Compound; Space group; Case; Functional; Remark; Result; measured
NiP3O9; P212121; -; r2SCAN+U; -; "mean Bader charge (Ni) 1.66 e; mean Bader charge (P) 3.88 e; mean Bader charge (O) -1.48 e"; -
Hg4Se3S; Amm2; -; N12; -; calculated band gap 0.00 eV; -
Ca3ZnON2; P4/mmm; at 300 K; r2SCAN; -; "lattice thermal conductivity within one 100 nm grain (a) 6.0 W/(m K); lattice thermal conductivity within one 100 nm grain (b) 6.0 W/(m K); lattice thermal conductivity within one 100 nm grain (c) 6.3 W/(m K)"; -
Mg2V4O9; Cc; -; r2SCAN+U; -; volume 10.0 Å³ per atom; -
C; Fd-3m; tungsten at an interstitial site; r2SCAN with HSE06 band edges; -; emission width at 300 K (hole capture at charge -1) 0.30 eV; -
WMo8; I4/mmm; +3.6% biaxial strain in the (100) plane; EAM (force field); without LO-TO splitting; highest zone-center phonon 233 cm⁻¹; -
AgFe2SbTe4; I-42m; -; r2SCAN; not the ground state; "density 5.651 g/cm³; mean distance to the nearest neighbour 2.677 Å; lattice constant a 6.321 Å"; -
SrAgZn3; Cmcm; -; r2SCAN; -; "permittivity at 633 nm (ε1) -16; permittivity at 633 nm (ε2) 12"; -
AcMn3Cr4O12; Im-3; -; r2SCAN+U; -; distance to the next valence band of its spin 0.00 eV; -
Y2CuFeO6; P21/c; -; r2SCAN+U; -; "hole mass (at 15° from the normal to the ab plane) 0.79 m_e; hole mass (along b) 1.3 m_e; hole mass (at 15° from a) 1.8 m_e"; -
ScTiN; Pnma; -; r2SCAN; -; "elastic constant (C44) 22.7 GPa; elastic constant (C55) 5.3 GPa; elastic constant (C66) 112 GPa"; -
NbCu2; Immm; -; r2SCAN; -; formation energy 0.12 eV per atom; -
HgZn2Se3; Cc; hole carriers; r2SCAN + SOC; The undoped crystal's own electrons and holes change the coefficient by 10 μV/K or more up to 10¹⁸ per cm³ at 900 K, and the second set's often at heavier doping and lower temperature too. Those values hang on the gap, and on giving electrons and holes the same relaxation time. r2SCAN usually makes a gap too narrow. HSE06 gives these bands a gap of 1.32 eV; "highest power factor over relaxation time (300 K) 7.5 ×10¹⁰ W/(m K² s); highest power factor over relaxation time (600 K) 26 ×10¹⁰ W/(m K² s); highest power factor over relaxation time (900 K) 47 ×10¹⁰ W/(m K² s)"; -
Sr3RuO5; P63/mmc; -; r2SCAN; the magnetic order is undecided; magnetic moment 0.07 μB per atom; -
C18H20N4NiO6; P-1; -; r2SCAN+rVV10 shifted to the HSE06 gap; -; "onset of direct absorption at 1 per μm 4.82 eV; calculated onset above band gap 0.33 eV; onset of direct absorption at 10 per μm 5.26 eV; direct absorption at 589 nm 0.00 per μm; efficiency of an ideal solar cell 0.5 μm thick by direct absorption 0.0 %"; -
As2Se2S; R3m; holes; HSE06 + SOC; -; "Seebeck coefficient at 300 K (doping 1e+18 per cm³) 592 μV/K; Seebeck coefficient at 300 K (doping 1e+19 per cm³) 395 μV/K; Seebeck coefficient at 300 K (doping 1e+20 per cm³) 212 μV/K; Seebeck coefficient at 300 K (doping 1e+21 per cm³) 69 μV/K"; -
YN; P63/mmc; -; HSE06; -; "calculated least direct gap 1.98 eV; calculated band gap with spin-orbit coupling 1.69 eV"; YN (Fm-3m): smallest direct gap 1.45 eV (powder, optical absorption edge), band gap 1.5 eV
RaPbZrTiO6; P4mm; -; r2SCAN; -; "mean Bader charge (Ra) 1.63 e; mean Bader charge (Pb) 1.38 e; mean Bader charge (Zr) 2.60 e; mean Bader charge (Ti) 2.31 e; mean Bader charge (O) -1.32 e"; -
Ca2P2S6; R-3; -; r2SCAN+rVV10 shifted to the HSE06 gap; -; "refractive index at 589 nm (across c) 2.36; refractive index at 589 nm (along c) 2.14"; -
Sr4Ta3VO12; Im-3m; -; r2SCAN+U; -; bulk modulus 173 GPa; -
ScSnSbS5; P21/m; -; HSE06+D3; -; calculated band gap 1.27 eV; -
D024 TiPt3; -; conduction electrons; r2SCAN + SOC; The undoped crystal's own electrons and holes change the coefficient by 10 μV/K or more up to 10²¹ per cm³ at 300 K, up to 10²¹ at 600 K and up to 10²¹ at 900 K, and the second set's often at heavier doping and lower temperature too. Those values, of which some even have their sign reversed, hang on the overlap, and on giving electrons and holes the same relaxation time. HSE06 gives these bands no gap; "Seebeck coefficient at 600 K (doping 1e+18 per cm³) 23 μV/K; Seebeck coefficient at 600 K (doping 1e+19 per cm³) 23 μV/K; Seebeck coefficient at 600 K (doping 1e+20 per cm³) 18 μV/K; Seebeck coefficient at 600 K (doping 1e+21 per cm³) -24 μV/K"; -
Sc3Ir4Zn; P4/mmm; -; r2SCAN; -; "electrons per atom (filled shells, Sc 3d) 1.9; band centre from the Fermi level (filled shells, Sc 3d) -2.67 eV; electrons per atom (filled shells, Ir 5d) 8.2; band centre from the Fermi level (filled shells, Ir 5d) -2.70 eV; electrons per atom (filled shells, Zn 3d) 10; band centre from the Fermi level (filled shells, Zn 3d) -7.06 eV"; -
BaBiPO6; P312; -; SevenNet-0 (machine-learned potential); -; "elastic constant C44 33.20 GPa; Poisson's ratio (Hill average) 0.335; longitudinal speed of sound in a polycrystal 4.713 km/s; transverse speed of sound in a polycrystal 2.348 km/s; elastic Debye temperature 317.2 K"; -
BaCdSiSe4; I222; -; HSE06; -; calculated band gap 2.85 eV; -
GdCrTeO6; P-31c; at 300 K; r2SCAN+U; -; "lattice thermal conductivity within one 100 nm grain (a) 7.3 W/(m K); lattice thermal conductivity within one 100 nm grain (b) 7.3 W/(m K); lattice thermal conductivity within one 100 nm grain (c) 5.6 W/(m K)"; -
C4H2N2O2STl2; P21/c; -; r2SCAN+rVV10; -; volume 13.7 Å³ per atom; volume 14.26 Å³/atom (300 K, diffraction)
CdZnSe2; I-42d; Se vacancy; r2SCAN+rVV10 with HSE06 band edges; further charges may be stable; "zero phonon line (hole capture at charge +1) 1.26 eV; relaxation energy (hole capture at charge +1) 1.26 eV; mean phonon energy (hole capture at charge +1) 8 meV; lower bound on the Huang Rhys factor (hole capture at charge +1) 155.9; classical barrier to nonradiative capture (hole capture at charge +1) 0.00 eV"; -
GdI; R-3m; -; r2SCAN+rVV10; -; "interband ε2 (0.5 eV) 4.3; interband ε2 (0.75 eV) 3.3; interband ε2 (1 eV) 3.8; interband ε2 (1.25 eV) 8.5; interband ε2 (1.5 eV) 5.3; interband ε2 (2 eV) 5.3"; -
V4Rh5In; P4/mmm; -; r2SCAN; -; "mean Bader basin volume (V) 9.8 Å³; mean Bader basin volume (Rh) 17.6 Å³; mean Bader basin volume (In) 15.3 Å³"; -
InAlP2; R3m; +1% biaxial strain in the (11-20) plane; PET-OMat-S+D3(BJ) (machine-learned potential); -; volume 23.1 Å³ per atom; -
ZnTiO3; Cmc21; -; r2SCAN; -; formation energy -2.59 eV per atom; ZnTiO3 (R-3): formation enthalpy -309.1 kcal/mol (298 K)